A two-dimensional (2D) nanosheet of AsBiSe2Te (two monolayers in the same orientation, tellurium above selenium) was studied in PBE+D3(BJ), where its lattice constant a equals 4.016 Å, its mean distance to the nearest neighbour equals 2.832 Å, its height between the outermost atoms equals 17.32 Å and its spacing of the two layers' centres equals 10.47 Å.
Within DFT (PBEsol), AlTi (P2/m) is found to have a lattice constant a of 4.560 Å, a lattice constant b of 3.074 Å, a lattice constant c of 7.088 Å, a density of 3.911 g/cm³, a mean distance to the nearest neighbour of 2.710 Å and a β of the conventional cell of 106.4 °. When AlTi (P4/mmm) is measured, the density is 3.91 g/cm³.
MgCdS2 (P3m1) was studied in DFT (PBEsol), where its lattice constant a equals 4.076 Å, its lattice constant c equals 6.578 Å, its density equals 3.523 g/cm³, its mean distance to the nearest neighbour equals 2.469 Å, its shortest distance from Mg to its first shell of neighbours equals 2.451 Å and its longest distance from Mg to its first shell of neighbours equals 2.460 Å.
Within DFT (PBEsol), CNi3 (R-3c) is found to have a lattice constant a of 4.530 Å, a lattice constant c of 12.80 Å, a density of 8.236 g/cm³, a mean distance to the nearest neighbour of 1.861 Å and a shortest distance between two atoms of 1.861 Å. In experiments on it, a = 4.553, c = 12.92 Å. In experiments on CNi3 (trigonal, R-3c), the density is 7.957 g/cm³.
Within DFT (PBEsol), CdZnS2 (P3m1) is found to have a lattice constant a of 3.932 Å, a lattice constant c of 6.519 Å, a density of 4.602 g/cm³, a mean distance to the nearest neighbour of 2.371 Å and a mean distance from Cd to its 4 nearest neighbours of 2.486 Å.
TiVS4 (P-3m1) (under -2.4% of biaxial strain in the (0001) plane) was studied in PBE+D3(BJ), where its lattice constant a equals 3.181 Å and its lattice constant c equals 11.25 Å.
Within DFT (PBEsol), Cs2Ag4Cl4IBr (Pm) is found to have a lattice constant a of 7.740 Å, a lattice constant b of 5.754 Å, a lattice constant c of 8.818 Å, a density of 4.662 g/cm³, a mean distance to the nearest neighbour of 2.742 Å and a β of the conventional cell of 108.4 °.
Within DFT (PBEsol), tetragonal BaO2 (I4/mmm) (P = 7.5 GPa) is found to have a lattice constant a of 3.679 Å, a density of 6.323 g/cm³, a mean distance to the nearest neighbour of 1.829 Å, a shortest distance from O to its first shell of neighbours of 1.468 Å, a longest distance from O to its first shell of neighbours of 1.468 Å and a change in volume of -7.498 %. When BaO2 (tetragonal, I4/mmm) at ambient pressure is measured, a = 5.351 Å and the density is 5.43 g/cm³.
GeN2Zn (R-3m) (-3.6% (0001) biaxial strain) was studied in DFT (PBEsol), where its lattice constant a equals 2.850 Å, its lattice constant c equals 15.32 Å, its density equals 7.674 g/cm³, its mean distance to the nearest neighbour equals 2.038 Å, its shortest distance from Zn to its first shell of neighbours equals 2.183 Å and its longest distance from Zn to its first shell of neighbours equals 2.183 Å.
Within DFT (PBEsol), B2 AlNi (Pm-3m) (P = 5 GPa) is found to have a lattice constant a of 2.836 Å, a density of 6.240 g/cm³, a mean distance to the nearest neighbour of 2.456 Å, a shortest distance from Al to its first shell of neighbours of 2.456 Å, a longest distance from Al to its first shell of neighbours of 2.456 Å and a change in volume of -2.814 %. In the lab, AlNi (B2, Pm-3m) at ambient pressure shows a = 2.88 Å (kappa-iii precipitate in cast nickel-aluminium bronze). In the lab, AlNi (Pm-3m) at ambient pressure shows a density of 5.88 g/cm³.
zinc-blende AlAs (F-43m) was studied in DFT (PBEsol), where its lattice constant a equals 5.685 Å, its density equals 3.684 g/cm³, its mean distance to the nearest neighbour equals 2.462 Å, its shortest distance from As to its first shell of neighbours equals 2.462 Å and its longest distance from As to its first shell of neighbours equals 2.462 Å. When it is measured, a = 5.66 Å (cubic, single crystal, 300 K) and the density is 3.76 g/cm³ (cubic, 300 K).
Within DFT (PBEsol), RuSe2 (Pa-3) (P = 1.5 GPa) is found to have a lattice constant a of 5.901 Å, a density of 8.370 g/cm³, a mean distance to the nearest neighbour of 2.453 Å, a shortest distance from Ru to its first shell of neighbours of 2.453 Å, a longest distance from Ru to its first shell of neighbours of 2.453 Å and a change in volume of -0.895 %. As measured, RuSe2 (C2 (pyrite type), Pa-3) at ambient pressure has a = 5.93 Å (diffraction). As measured, RuSe2 (pyrite, Pa-3) at ambient pressure has a density of 8.25 g/cm³.
Within r2SCAN+D3(BJ), GeSSe (P3m1) (-1.5% axial strain in the [0001] direction) is found to have a lattice constant a of 3.506 Å, a lattice constant c of 5.904 Å, a density of 4.854 g/cm³, a mean distance to the nearest neighbour of 2.466 Å, a shortest distance from Se to its first shell of neighbours of 2.517 Å and a longest distance from Se to its first shell of neighbours of 2.517 Å. When unstrained GeSSe (α) is measured, the density is 4 g/cm³.
BeSe2Zn (R3m) (+1% (0001) biaxial strain) was studied in DFT (PBEsol), where its lattice constant a equals 3.844 Å, its lattice constant c equals 18.63 Å, its density equals 4.855 g/cm³, its mean distance to the nearest neighbour equals 2.284 Å, its shortest distance from Be to its first shell of neighbours equals 2.209 Å and its longest distance from Be to its first shell of neighbours equals 2.315 Å.
Within DFT (PBEsol), A-La2O3 (-2.4% (0001) biaxial strain) is found to have a lattice constant a of 3.811 Å, a lattice constant c of 6.222 Å, a density of 6.914 g/cm³, a mean distance to the nearest neighbour of 2.383 Å, a shortest distance from O to its first shell of neighbours of 2.308 Å and a longest distance from O to its first shell of neighbours of 2.680 Å. When unstrained La2O3 (P-3m1) is measured, a = 3.938, c = 6.136 Å (298 K) and the density is 6.51 g/cm³ (approximate).
Within DFT (PBEsol), a La-for-Sr substitution (LaSr) (12-fold site) in Ruddlesden–Popper O7Sr3Ti2 (1-in-12 replacement) is found to have a lattice constant a of 3.892 Å, a lattice constant c of 20.20 Å, a mean distance from the doped site to its 12 nearest neighbours of 2.705 Å and a change in volume per atom of 0.119 %.
AsB3N2 (I-4m2) (+0.8% (001) biaxial strain) was studied in DFT (PBEsol), where its lattice constant a equals 2.853 Å, its lattice constant c equals 12.08 Å, its density equals 4.572 g/cm³, its mean distance to the nearest neighbour equals 1.706 Å, its shortest distance from As to its first shell of neighbours equals 1.954 Å and its longest distance from As to its first shell of neighbours equals 1.954 Å.
hexagonal LiO (P63/mmc) was studied in DFT (PBEsol), where its lattice constant a equals 3.125 Å, its lattice constant c equals 7.558 Å, its density equals 2.383 g/cm³, its mean distance to the nearest neighbour equals 1.787 Å, its shortest distance from Li to its first shell of neighbours equals 1.960 Å and its longest distance from Li to its first shell of neighbours equals 2.126 Å. In experiments on it, a = 3.142, c = 7.65 Å (experimental geometry quoted from Föppl) and the density is 2.31 g/cm³ (hexagonal, 298 K).
A Cl-for-I substitution (ClI) in double perovskite AgBa2IO6 (1-in-4 replacement) was studied in DFT (PBEsol), where its lattice constant a equals 8.336 Å, its mean distance from the doped site to its 6 nearest neighbours equals 1.754 Å and its change in volume per atom equals -2.845 %.
rhombohedral GeTe (P = 4 GPa) was studied in r2SCAN meta-GGA, where its lattice constant a equals 4.112 Å, its lattice constant c equals 10.39 Å, its density equals 6.559 g/cm³, its mean distance to the nearest neighbour equals 2.793 Å, its shortest distance from Ge to its first shell of neighbours equals 2.793 Å and its longest distance from Ge to its first shell of neighbours equals 3.098 Å. Measurements on GeTe (rhombohedral, R3m) at ambient pressure find a = 4.156, c = 10.663 Å. Measurements on GeTe (rhombohedral, low-temperature, R3m) at ambient pressure find a density of 6.2 g/cm³ (experimental density).
HfSe2 (P63/mmc) was studied in PBE+D3(BJ), where its lattice constant a equals 3.632 Å, its lattice constant c equals 12.70 Å, its density equals 7.705 g/cm³, its mean distance to the nearest neighbour equals 2.685 Å and its mean spacing of the layers equals 6.348 Å. As measured, HfSe2 (P-3m1) has a density of 7.46 g/cm³.
Within DFT (PBEsol), AlBP2 (R3m) is found to have a lattice constant a of 3.503 Å, a lattice constant c of 17.84 Å, a density of 2.620 g/cm³, a mean distance to the nearest neighbour of 2.075 Å, a shortest distance from B to its first shell of neighbours of 1.965 Å and a longest distance from B to its first shell of neighbours of 2.111 Å.
Within DFT (PBEsol), AlB2-type B2Hf (P6/mmm) (P = 10 GPa) is found to have a lattice constant a of 3.093 Å, a lattice constant c of 3.409 Å, a density of 11.76 g/cm³, a mean distance to the nearest neighbour of 2.014 Å, a shortest distance from B to its first shell of neighbours of 1.786 Å and a longest distance from B to its first shell of neighbours of 1.786 Å. Measurements on B2Hf (P6/mmm) at ambient pressure find a = 3.142, c = 3.476 Å. Measurements on B2Hf (hexagonal, P6/mmm) at ambient pressure find a density of 11.2 g/cm³ (theoretical density).
Al3As2P (P3m1) was studied in DFT (PBEsol), where its lattice constant a equals 3.967 Å, its lattice constant c equals 9.717 Å, its density equals 3.281 g/cm³ and its mean distance to the nearest neighbour equals 2.413 Å.